Calculated properties

P-type transport in trigonal thulium oxysulfide (Tm2O2S) [P-3m1, no. 164] was studied in r²SCAN + spin-orbit coupling, where its (S²σ/τ)_max at T = 300 K subject to abs(S) ≥ 100 μV/K equals 11 ×10¹⁰ W/(m K² s). Within DFT-r2SCAN, ZrGeO4 [I41/a] (+1.5% biaxial strain in the (001) plane) (remark: without LO-TO splitting) is found to have a highest optical phonon frequency at Γ of 771 cm-1. In experiments on unstrained ZrGeO4 (I41/a), the highest zone-centre phonon is 802 cm⁻¹ (powder, Raman spectroscopy). monoclinic AgF4Pd [C2/c, no. 15] was studied in r²SCAN shifted to the HSE06 gap, where its calculated E_onset − E_g equals 0.11 eV, its photon energy at which the direct absorption coefficient reaches 10 μm⁻¹ equals 2.20 eV, its direct-transition absorption coefficient α(589 nm) equals 0.66 per μm and its ideal PCE at 0.5 μm absorber thickness (direct transitions only) equals 19.3 %. An antimony vacancy (VSb) in monoclinic AsS2Sb2 [C2/m, no. 12] (4i site, fractional coordinates 0.05, 0, 0.33, growth regime where this defect forms most readily) was studied in r²SCAN+rVV10 with HSE06 band edges (remark: further charges may be stable), where its formation energy E_f of the defect with charge +1 for a Fermi level at the top of the valence band equals 0.88 eV, its formation energy E_f of the defect with charge -1 for a Fermi level at the top of the valence band equals 2.02 eV and its formation energy E_f of the defect with charge -3 for a Fermi level at the top of the valence band equals 2.24 eV. Within DFT-r2SCAN, hexagonal RhSnTm(11-21) surface [P-62m, no. 189] (Rh termination above Sn) is found to have an E_vac − E_F of 4.3 eV. Within r²SCAN+rVV10, monoclinic Cu2Se5Sr2Th [C2/m, no. 12] is found to have a strontium electric field gradient (V_zz) of 4.20 ×10²¹ V/m², an EFG asymmetry parameter η at the Sr site of 0.29, a Sr quadrupolar coupling constant C_Q (absolute value) of 31.0 MHz, a highest Sr NQR frequency of 5.13 MHz, a copper electric field gradient (V_zz) of 1.09 ×10²¹ V/m² and an EFG asymmetry parameter η at the Cu site of 0.00. monoclinic Ni7Pd3(100) surface [C2/m, no. 12] (12.7 Å thick film) was studied in HSE03, where its calculated band gap equals 0.0 eV. monoclinic Ga2Si4Sr3 [C2/m, no. 12] was studied in DFT-r2SCAN, where its maximum ρλ over the transport axes equals 207 ×10⁻¹⁶ Ω m². monoclinic Ac2HfMgS6 [P21/c, no. 14] was studied in r²SCAN+rVV10, where its mean atomic volume equals 23 Å^3/atom. tetragonal In4MgPt [I4/mcm, no. 140] was studied in DFT-r2SCAN, where its imaginary part of the interband dielectric function at 3 eV equals 15 and its imaginary part of the interband dielectric function at 5 eV equals 4.2. Within MEAM (force field), cubic Co7Fe [Fm-3m, no. 225] is found to have a mean atomic volume of 11 Å^3/atom. Within DFT-r2SCAN, hexagonal BeLiSb [P63mc, no. 186] (remark: signs depend on the cell's orientation) is found to have an ionic contribution to the clamped EO tensor element r33 of -0.35 pm/V, an ionic contribution to the clamped EO tensor element r51 of 0.23 pm/V and an ionic contribution to the clamped EO tensor element r13 of -0.28 pm/V.